DFT results

compound, space group, case, lab value, method, remark, result
Y4AsSe3, "I4/mmm, no. 139", "Zr_Y defect (next to 2 As and 4 Se), 1-in-16 replacement", -, r²SCAN, -, density of states within about 0.4 eV of the Fermi level 0.428 states/eV per atom
Fr4NaHg3F12, "Im-3m, no. 229", -, -, r²SCAN, -, energy of formation -2.26 eV per atom
ordered Mg0.5Cd0.25Zn0.25Se, "P-4m2, no. 115", "(110) in-plane biaxial strain of +2%, no out-of-plane cell relaxation", -, r²SCAN, -, static permittivity 8.6
NaPrCd2S4, "P-3m1, no. 164", -, -, HSE, 4f levels left out, calculated least direct gap 2.71 eV; calculated band gap with spin-orbit coupling 2.68 eV
CaBi4Si3O13, P63, -, -, r²SCAN, -, mean Bader charge (Ca) 1.65 e; mean Bader charge (Bi) 2.04 e; mean Bader charge (Si) 3.30 e; mean Bader charge (O) -1.51 e
ScPt2, I41/amd, -, -, r²SCAN, -, states at Fermi level with spin-orbit coupling 0.36 per eV per atom; cohesive energy with spin-orbit coupling 5.95 eV/atom
ordered InAs0.5P0.5, "P-4m2, no. 115", 300 K, -, r2SCAN+rVV10, -, median free path (heat carriers) 950 nm; median speed (heat carriers) 2.4 km/s; median lifetime (heat carriers) 400 ps
Sc4C, "P-3m1, no. 164", -, -, r²SCAN, -, magnetisation 0.15 T; spin polarisation at Fermi level -21 %
high-temperature tetragonal NbPO5, -, -, "NbPO5 (P4/n): volume 11.97 Å³/atom (298 K, diffraction)", HSE, -, volume 12.2 Å³ per atom
Sc2S2Te, "Immm, no. 71", -, -, HSE, -, calculated smallest direct gap 2.188 eV
NaTlSrI4, Imma, -, -, r2SCAN+rVV10, -, mean Bader charge (Na) 0.87 e; mean Bader charge (Tl) 0.62 e; mean Bader charge (Sr) 1.55 e; mean Bader charge (I) -0.76 e
InAlP2 (001) covered by Dy, -, -, -, r²SCAN, -, interface energy -2.91 J/m²
AmTaF7, "P2_1/m, no. 11", -, -, r2SCAN shifted to the HSE06 gap, -, refractive index at long wavelengths 2.33; electronic permittivity 5.41; refractive index at 589 nm 0.73; birefringence at long wavelengths 0.107; birefringence at 589 nm 0.396; onset of direct absorption at 1 per μm 1.24 eV
NaCdAlF6, Pnma, at 300 K, -, r²SCAN, -, median free path (heat carriers) 12 nm; median speed (heat carriers) 2.4 km/s; median lifetime (heat carriers) 5.9 ps
TiSnF6, "P2/c, no. 13", 119Sn Mössbauer spectrum, -, r2SCAN+rVV10, -, isomer shift against CaSnO3 or SnO2 (Sn) 3.85 mm/s; quadrupole splitting (Sn) 1.36 mm/s; field gradient Vzz (Sn) -15.9 ×10²¹ V/m²; field gradient's asymmetry (Sn) 0.45
Sn4H8N2S2, "C2/c, no. 15", -, -, r2SCAN+rVV10, -, mean distance from the Sn site to its 2 nearest neighbours 1.711 Å
cubic Ca2Si, -, -, -, vdW-DF3-opt1, -, lowest optical phonon at the zone centre (negative if imaginary) 192.9 cm⁻¹
ErInCu4, "F-43m, no. 216", -, -, GGA-PBEsol, -, density 9.885 g/cm³; mean distance to the nearest neighbour 2.656 Å; lattice constant a 7.116 Å; mean distance from the In site to its 16 nearest neighbours 2.982 Å
ordered In0.5Al0.5As, "R3m, no. 160", carriers: holes, -, "PBEsol, with HSE06's band energies", -, "acoustic phonons' share of the holes' resistance, to the nearest 5% 5 %; holes' density-of-states mass on HSE06's bands 0.37 mₑ"
Cu9Ga2Al, "P4/mmm, no. 123", -, -, r²SCAN, -, unscreened plasma energy of free electrons 8.44 eV; least unscreened plasma energy over polarisations 8.33 eV; lowest plasmon 16.49 eV; plasmonic quality −ε1/ε2 at 633 nm 1.1; sunlight absorbed by an opaque piece 21 %; daylight through a 10 nm film 37 %
RuO2, "Pa-3, no. 205", -, C44 144 GPa (Brillouin scattering), LDA, -, elastic constant C33 539 GPa; elastic constant C44 186 GPa; elastic constant C66 186 GPa
film of Ag2BaGeS4 (100) on BaO2 (110), -, -, -, r2SCAN+rVV10 with HSE06 band edges, -, valence offset (film less substrate) -0.333 eV; conduction offset (film less substrate) -2.56 eV
BaAu2SiSeS3, "P1, no. 1", -, -, r2SCAN+rVV10 shifted to the HSE06 gap, -, refractive index at long wavelengths 2.52; electronic permittivity 6.37; refractive index at 589 nm 2.72; birefringence at long wavelengths 0.138; birefringence at 589 nm 0.113; onset of direct absorption at 1 per μm 2.72 eV
ordered Ba0.25Sr0.75F2, "Pm-3m, no. 221", Va_F defect, -, r2SCAN with HSE06 band edges, -, transition level above valence band (+1/0) 6.88 eV; transition level below conduction band (+1/0) 1.74 eV; transition level above valence band (0/-1) 8.25 eV; transition level below conduction band (0/-1) 0.38 eV